Calculated properties

Formula  Symmetry  System  Functional  Remark  Computed G0W0 band gap [eV]  observed
Al4 C4 Si1  P6₃mc  -  G₀W₀@r2SCAN  -  2.20  band gap = 2.5 eV (hexagonal wurtzite-type Al4 C4 Si1, phase modulated spectroscopic ellipsometry)
Li1 P1 S2 Tm2  P3̄m1  against: TiO2  G₀W₀@r2SCAN  4f levels left out  1.63  -